First-principles data

* cubic Cd₃GeTe₄ in Pm-3m: HSE06 hybrid DFT cell volume per atom 27.6 Å³/atom
* Cu2VS4 in P-42m, +1.6% biaxial strain in the (001) plane: optB88-vdW cell volume per atom 21.5 Å³/atom
* triclinic WSe₅ in P-1: r2SCAN+rVV10 cell volume per atom 24.4 Å³/atom
* YBi2O4Te in P4/mmm: r2SCAN meta-GGA cell volume per atom 18.8 Å³/atom
* tetragonal Mg₂Y in I4₁/amd: SevenNet-0 (machine-learned potential) cell volume per atom 26.3 Å³/atom [lab value: Mg2Y (P63/mmc): volume = 25.47 Å³/atom (diffraction)]
* orthorhombic Ga₃AlSb₄ in Amm2: HISS cell volume per atom 28.5 Å³/atom
* triclinic Ag₃Au₄Zn₄ in P-1: r2SCAN meta-GGA cell volume per atom 16.3 Å³/atom
* Ba6MgPbO2 in Fm-3m, -1% biaxial strain in the (001) plane: GGA-PBEsol cell volume per atom 32.0 Å³/atom
* monoclinic Ba₂Co₂P₂N in C2/m: r2SCAN meta-GGA cell volume per atom 19.4 Å³/atom
* hexagonal FeB in P-6m2: PET-OMAD-S (machine-learned potential) cell volume per atom 7.9 Å³/atom [lab value: FeB (Pnma): volume = 8.23 Å³/atom (300 K, diffraction)]
* Y2C electride in R-3m: rev-vdW-DF2 cell volume per atom 22.5 Å³/atom [lab value: volume = 22.71 Å³/atom (diffraction)]
* In3GaAl2N6 in P3m1: GGA-PBEsol cell volume per atom 13.1 Å³/atom
* rhombohedral In₃AlAs₄ in R3m: GGA-PBEsol cell volume per atom 26.8 Å³/atom
* rhombohedral Li₈As₂Te in R-3m: r2SCAN meta-GGA cell volume per atom 17.8 Å³/atom
* trigonal (H₃O)CdI₂Cl in P-3m1: r2SCAN+rVV10 cell volume per atom 21.5 Å³/atom
* monoclinic Li₅IrO₄ in C2/m: r2SCAN meta-GGA cell volume per atom 10.0 Å³/atom
* pyrite-type NiS2 in Pa-3: revPBE cell volume per atom 15.4 Å³/atom [lab value: volume = 15.24 Å³/atom (135 K, diffraction)]
* monoclinic ScGaAl₂N₄ in C2/m: HSE06 hybrid DFT cell volume per atom 9.3 Å³/atom
* tetragonal LaLu₅Ru₄Ni₂ in I4/mmm: r2SCAN+rVV10 cell volume per atom 18.3 Å³/atom
* orthorhombic Hf₂ZrO in Cmmm: r2SCAN meta-GGA cell volume per atom 17.3 Å³/atom
* tetragonal BaHN in I4mm: OFR2 cell volume per atom 16.8 Å³/atom
* BiAs2ScSe2Te4 in Pm: rev-vdW-DF2 cell volume per atom 28.5 Å³/atom
* orthorhombic VRh in Cmmm: DFT-LDA cell volume per atom 12.9 Å³/atom [lab value: VRh (P4/mmm): volume = 13.58 Å³/atom (diffraction)]
* triclinic BaOs₂F₁₂ in P-1: r2SCAN+rVV10 cell volume per atom 13.7 Å³/atom
* tetragonal NbCu₄ in I4/m: r2SCAN meta-GGA cell volume per atom 12.8 Å³/atom
* monoclinic HfTi₂Ni₂Pd₂As₄ in Pm: r2SCAN meta-GGA cell volume per atom 15.9 Å³/atom
* hexagonal Sc₂Fe₆Ge₃ in P-62m: r2SCAN meta-GGA cell volume per atom 14.9 Å³/atom
* hexagonal Na₃Te₂I in P6₃/mmc: r2SCAN+rVV10 cell volume per atom 32.4 Å³/atom
* orthorhombic Hf₃TiIn in Imm2: DFT-LDA cell volume per atom 19.8 Å³/atom
* orthorhombic Zn₄SSe₃ in Pmc2₁: r2SCAN meta-GGA cell volume per atom 21.9 Å³/atom
* monoclinic TlCuSbSe₃ in P2₁/m: r2SCAN+rVV10 cell volume per atom 25.7 Å³/atom
* InBiS2 in P2/c: GGA-PBEsol cell volume per atom 25.2 Å³/atom